Simulation summary

| formula | space group | system | method | remark | result | experiment |
|---|---|---|---|---|---|---|
| K2 O6 Sn1 Te1 | R3, No. 146 | - | SevenNet-l3i5 (machine-learned potential) | - | cell volume per atom 16 A^3/atom | - |
| ordered BeGeAs0.5P1.5 | C2, No. 5 | holes in the valence band | HSE06 with spin–orbit coupling | - | (S²σ/τ)_max at T = 300 K subject to abs(S) ≥ 100 μV/K 9.2 ×10¹⁰ W/(m K² s) | - |
| LuTa3O9 | P21/m | interstitial Si | the study of a defect (r²SCAN, against HSE06's band edges) | - | ΔH_f of the defect at E_F = E_VBM + E_g/2 in its most favorable growth limit -3.39 eV; formation energy of the interstitial with the Fermi level at midgap, referenced to the pure element -4.24 eV | - |
| CaAlH5 | P21/c | holes | HSE06 with spin–orbit coupling | - | Seebeck coefficient S at T = 900 K and doping concentration 1e+18 cm⁻³ 650 μV/K; Seebeck coefficient S at T = 900 K and doping concentration 1e+19 cm⁻³ 452 μV/K; Seebeck coefficient S at T = 900 K and doping concentration 1e+20 cm⁻³ 263 μV/K; Seebeck coefficient S at T = 900 K and doping concentration 1e+21 cm⁻³ 112 μV/K | - |
| ZnGeN2 | I-42d | temperature: 300, bands: hse06, carriers: holes, doping: 19 | r²SCAN's bands fitted to HSE06's (with spin-orbit coupling) | - | energy gap E_g of the band structure used, at the HSE06+SOC level 3.00 eV | - |
| CeMg | P4/mmm | - | r2SCAN meta-GGA | - | average atomic basin volume of cerium from Bader analysis 32.1 Å³; average atomic basin volume of magnesium from Bader analysis 27.9 Å³ | - |
| Rb2PtS2 | Immm | (010) surface, ending in S over Rb2Pt, from the bulk band edges | HSE06 hybrid DFT | - | surface ionization energy 5.1 eV | - |
| lead technetium bromide (Pb2TcBr8) | C2/m, No. 12 | - | r²SCAN+rVV10 | - | mean atoms-in-molecules (AIM) charge on Pb 1.17 e; mean atoms-in-molecules (AIM) charge on Tc 1.41 e; mean atoms-in-molecules (AIM) charge on Br -0.47 e | - |
| lithium rhodium silicide (LiRh2Si2) | P4/mbm, No. 127 | - | r2SCAN meta-GGA | - | imaginary part of the interband dielectric function at 0.5 eV 32; imaginary part of the interband dielectric function at 0.75 eV 25; imaginary part of the interband dielectric function at 1 eV 22; imaginary part of the interband dielectric function at 1.25 eV 20; imaginary part of the interband dielectric function at 1.5 eV 20; imaginary part of the interband dielectric function at 2 eV 11 | - |
| LaCu2Ga2 | P4/nmm | - | r2SCAN meta-GGA | - | reflectance (λ = 450 nm) 48 %; reflectance (λ = 550 nm) 53 %; reflectance (λ = 633 nm) 59 %; reflectance (λ = 650 nm) 62 % | - |
| Ca2La2AlGa3Si4 | Cm | - | PET-OMAD-S (machine-learned potential) | - | cell volume per atom 22 A^3/atom | - |
| BaS3 (barium trisulfide) | P-42_1m, No. 113 | (1 0 0) surface, S termination above BaS | r²SCAN+rVV10 | - | Δz of surface S (positive away from the slab center) 0.04 Å | - |
| LaScZrIr2 intermetallic | I-4m2, No. 119 | - | r2SCAN meta-GGA | - | ρ × λ (worst axis) 27.5 ×10⁻¹⁶ Ω m² | - |
| V2AuGa intermetallic | P4/nmm, No. 129 | - | r2SCAN meta-GGA | - | formation energy per atom -0.2 eV per atom | - |
| P5 Sr8 Te1 | I-4, No. 82 | - | r²SCAN+rVV10 | - | elastic shear modulus 25.0 GPa; Young's modulus 62.8 GPa; Poisson's ratio 0.26; crystal density 4.02 g/cm3; bulk modulus under hydrostatic loading 42.9 GPa; elastic anisotropy index Aᵁ 0.42 | - |
| RhPdZnGa intermetallic | F-43m, No. 216 | - | r2SCAN meta-GGA | elastically unstable | second-order elastic constant C11 164 GPa; second-order elastic constant C12 199 GPa; second-order elastic constant C44 90.5 GPa | - |
| Al2 S2 Se1 | I4_1md, No. 109 | calculated at 600 K | r²SCAN+rVV10 | - | single-grain lattice thermal conductivity κ_l (a axis, 100 nm grain) 1.6 W/mK; single-grain lattice thermal conductivity κ_l (b axis, 100 nm grain) 1.6 W/mK; intragranular κ_lat along the c axis (grain size 100 nm) 1.5 W/mK | - |
| bismuth sulfide (Bi3S4) | C2/m, No. 12 | (0 0 1) surface, half a layer of S termination above half a layer of Bi, half a layer of S and Bi | r²SCAN+rVV10 | - | surface energy 0.4 J/m^2 | - |
| Sr3Ir2In3 intermetallic | Cmcm, No. 63 | - | r2SCAN meta-GGA | - | density of states at the Fermi level with spin-orbit coupling 0.68 per eV per atom | - |
| Cs1 H1 Mn1 O10 P3 | C2, No. 5 | - | r²SCAN+U | - | unsigned quadrupole coupling constant (QCC) of Mn 44.3 MHz; highest Mn NQR frequency 13.3 MHz; H-site V_zz 0.53 ×10²¹ V/m²; H quadrupolar asymmetry parameter η_Q 0.15; unsigned quadrupole coupling constant (QCC) of H 0.037 MHz; highest H NQR frequency 0.029 MHz | - |
| MnFe6Ga3 intermetallic | P2_1/m, No. 11 | - | r2SCAN meta-GGA | - | crystal density 7.84 g/cm3; energy above the convex hull of competing phases 94 meV/atom; cohesion energy 4.03 eV per atom; D(E_F) 0.45 per eV per atom | - |
| Mn2P (dimanganese phosphide) | I4/mcm, No. 140 | - | DFT (PBEsol) | - | cell volume per atom 11 A^3/atom | Mn2P (P-62m): volume = 12.26 Å³/atom (diffraction) |
| TaSb2 (tantalum diantimonide) | C2/m, No. 12 | - | r2SCAN meta-GGA | - | second-order elastic constant C11 256 GPa; second-order elastic constant C12 55.6 GPa; second-order elastic constant C13 47.0 GPa; second-order elastic constant C22 169 GPa; second-order elastic constant C23 71.0 GPa; second-order elastic constant C33 217 GPa | - |
| RbNa2B6O10Cl | P212121 | - | r2SCAN meta-GGA | - | formation energy per atom -2.5 eV per atom | - |
| lanthanum copper oxide (LaCuO2) | P6_3/mmc, No. 194 | holes in the valence band | r²SCAN with spin–orbit coupling | - | peak thermoelectric power factor per relaxation time at 300 K 36 ×10¹⁰ W/(m K² s); peak thermoelectric power factor per relaxation time at 600 K 45 ×10¹⁰ W/(m K² s); peak thermoelectric power factor per relaxation time at 900 K 44 ×10¹⁰ W/(m K² s) | - |
| C13H14FIN2 | P-1, No. 2 | - | HSE06 hybrid DFT | - | calculated energy band gap 4.2 eV | - |
| Al3 Hf1 Ni1 Pt2 Zr2 | Imm2, No. 44 | - | HSE06 hybrid DFT | - | density of states N(E) averaged over approximately E_F ± 0.4 eV 0.314 states/eV per atom | - |
| Mo2Ag2NiAl3 intermetallic | P4mm, No. 99 | - | HSE06 hybrid DFT | doubtful: the run may have ended in a false, metastable or unconverged electronic or spin state | bulk modulus B_0 112 GPa | - |
| monoclinic Y2Si2O7(010) on tetragonal CuInSe2(110) | - | - | r²SCAN+rVV10 | - | W_sep 0.696 J/m^2; shortest distance across the interface 2.15 Å; interface dipole Δ -1.64 eV | - |
| As2 Cr1 La2 O2 Pd1 | P-4m2, No. 115 | - | r2SCAN meta-GGA | - | lanthanum 5d density of states at the Fermi energy per eV per lanthanum atom 0.092; lanthanum 4f density of states at the Fermi energy per eV per lanthanum atom 0.030; chromium 3d density of states at the Fermi energy per eV per chromium atom 1.12; palladium 4d density of states at the Fermi energy per eV per palladium atom 0.58; arsenic 4s density of states at the Fermi energy per eV per arsenic atom 0.003; arsenic 4p density of states at the Fermi energy per eV per arsenic atom 0.43 | - |
| scandium titanium oxide (Sc4Ti3O12) | P-1, No. 2 | - | r2SCAN meta-GGA | - | elastic shear modulus 84 GPa; Young's modulus 220 GPa | - |
| barium platinum phosphide (BaPt2P3) | P2_1/c, No. 14 | C-on-P substitution (C_P), site 4e, (x, y, z) = (0.46, 0.15, 0.17), μ limit with the lowest defect E_form | r²SCAN with HSE06 band edges | further charges may be stable | defect formation energy with E_F halfway between the VBM and CBM 2.12 eV | - |